{"compound": "CaIn2GeO6", "space_group": "R-3", "method": "GGA-PBEsol", "conduction-band effective mass [m0]": 0.32}
{"compound": "Cd4Zn2S3Te3", "space_group": "P1", "system": "V(Cd)[0] center (site 2 of 4), 24-atom simulation cell, with respect to the elemental phases", "method": "GGA-PBEsol", "defect formation enthalpy ΔHf [eV]": 2.2}
{"compound": "sudovikovite (platinum diselenide)", "system": "two-dimensional crystal, 2 ML", "method": "LDA+SOC", "calculated minimum direct energy gap [eV]": 0.778}
{"compound": "Cs2TlWF6", "space_group": "Fm-3m", "method": "HSE", "calculated electronic band gap [eV]": 2.9}
{"compound": "D019 WCo3", "method": "r²SCAN", "W 5d PDOS at EF (states/eV/W atom)": 0.34, "Co 3d PDOS at EF (states/eV/Co atom)": 0.70}
{"compound": "AgIrTeO6", "space_group": "P-31c", "system": "at 300 K", "method": "r²SCAN", "lattice contribution to the thermal conductivity [W m-1 K-1]": 6.1, "isotopically pure lattice thermal conductivity [W m-1 K-1]": 6.1, "κL at 100 nm grain size [W m-1 K-1]": 4.1, "lattice thermal diffusivity (D_lat) [mm²/s]": 2.5, "volumetric heat capacity at constant volume [MJ/(m³ K)]": 2.48, "heat-capacity-weighted phonon–phonon linewidth in per cent of frequency": 1.8}
{"compound": "Cs2ScTe3O12", "space_group": "R-3m", "method": "r²SCAN", "net magnetization [T]": 0.042, "spin polarization at the Fermi level [%]": -99}
{"compound": "VMo2CrO6", "space_group": "R3", "system": "Mn substituting for Cr, 1 in 4", "method": "r²SCAN", "remark": "doubtful", "calculated energy gap between occupied and unoccupied states [eV]": 0.000}
{"compound": "WIr2", "space_group": "Cmcm", "method": "r²SCAN", "Drude plasma frequency [eV]": 5.41, "vF,rms [×10⁵ m/s]": 5.37, "product of resistivity and mean free path [×10⁻¹⁶ Ω m²]": 9.73, "smallest principal plasma frequency [eV]": 4.95, "maximum plasma frequency [eV]": 6.04, "ρ0λ along the best axis [×10⁻¹⁶ Ω m²]": 7.80}
{"compound": "AcFe2Cl8", "space_group": "P-1", "method": "r2SCAN+U+rVV10 shifted to the HSE06 gap", "long-wavelength index of refraction": 1.86, "electronic contribution to the dielectric constant": 3.46, "RI at 589 nm": 1.94, "birefringence in the long-wavelength limit": 0.065, "birefringence value (Δn) at λ = 589 nm": 0.096, "threshold energy for direct absorption of 1 per micrometer [eV]": 2.47}
{"compound": "wolframite InTaO4", "space_group": "P2/c", "system": "In vacancy, in the growth that favours it most", "method": "r2SCAN with HSE06 band edges", "remark": "further charges may be stable", "E_form (EF at midgap) [eV]": 2.83}
{"compound": "Cu7O4(TeO4)2(SO4)2", "space_group": "P-1", "method": "r²SCAN", "total spin moment M_spin with spin–orbit coupling (SOC) [μB per formula unit]": 1.00}
{"compound": "RhPtNiAl3", "space_group": "P3m1", "system": "-1.5% equibiaxial strain in (0001)", "method": "BEEF-vdW", "calculated electronic band gap [eV]": 0.0}
{"compound": "C8H34Co4N4O18P6", "space_group": "P-1", "method": "r2SCAN+rVV10", "enthalpy of formation [eV atom⁻¹]": -0.9}
{"compound": "PdAg4", "space_group": "C2/m", "method": "r²SCAN", "shortest Ag–Ag bond length [Å]": 2.79, "NN Pd–Ag separation [Å]": 2.80}
{"compound": "strontium yttrium tantalate", "space_group": "P2_1/c", "system": "(010) surface plane, 5.9 Å thick film", "lab value": "bulk Sr2YTaO6 (P21/c): band gap = 4.7 eV (powder, diffuse reflectance)", "method": "HISS+SOC", "calculated minimum direct energy gap [eV]": 5.048}
{"compound": "Ni9Zn2Ge", "space_group": "P4/mmm", "method": "r²SCAN", "Ni 3d PDOS at EF (states/eV/Ni atom)": 0.65, "Zn 3d PDOS at EF (states/eV/Zn atom)": 0.021, "Ge 4s PDOS at EF (states/eV/Ge atom)": 0.069, "Ge 4p PDOS at EF (states/eV/Ge atom)": 0.18}
{"compound": "Ba3Pt2", "space_group": "P-3m1", "method": "r²SCAN", "electronic DOS at the Fermi energy [per eV per atom]": 0.60}
{"compound": "K2AlTlTe4", "space_group": "I-42m", "method": "HSE", "minimum optical phonon frequency ω_min at the Γ point (imaginary modes negative) [cm^-1]": 45.51}
{"compound": "MgPtP", "space_group": "Pmc2_1", "method": "r²SCAN", "free-carrier plasma energy without interband screening [eV]": 2.57, "lowest of the three principal unscreened plasma energies [eV]": 1.61, "energy of the lowest-lying plasmon [eV]": 17.06, "solar absorptance of an opaque sample [%]": 57, "visible light transmission (VLT) through a 10 nm film [%]": 23, "hyperbolic bandwidth [eV]": 0.69}
{"compound": "Co2CrGe", "space_group": "P4/mmm", "method": "r²SCAN", "electronic DOS at the Fermi energy [per eV per atom]": 0.31}
{"compound": "La2RhPdP2O2", "space_group": "P-4m2", "method": "r²SCAN", "principal component of the electric field gradient at the lanthanum site [×10²¹ V/m²]": 6.58, "η of the EFG at La": 0.15, "magnitude of the La quadrupole coupling constant [MHz]": 32.8, "frequency of the uppermost La NQR line [MHz]": 7.01, "principal component of the electric field gradient at the rhodium site [×10²¹ V/m²]": 3.30, "η of the EFG at Rh": 0.00}
{"compound": "YZn2Al3", "space_group": "P6/mmm", "method": "GGA-PBEsol", "minimum optical phonon frequency ω_min at the Γ point (imaginary modes negative) [cm^-1]": 100.6}
{"compound": "RuPS", "space_group": "P21/c", "system": "electrons", "method": "HSE06+SOC", "Seebeck coefficient S at T = 900 K and doping concentration 1e+18 cm⁻³ [μV K⁻¹]": -699, "Seebeck coefficient S at T = 900 K and doping concentration 1e+19 cm⁻³ [μV K⁻¹]": -550, "Seebeck coefficient S at T = 900 K and doping concentration 1e+20 cm⁻³ [μV K⁻¹]": -354, "Seebeck coefficient S at T = 900 K and doping concentration 1e+21 cm⁻³ [μV K⁻¹]": -174}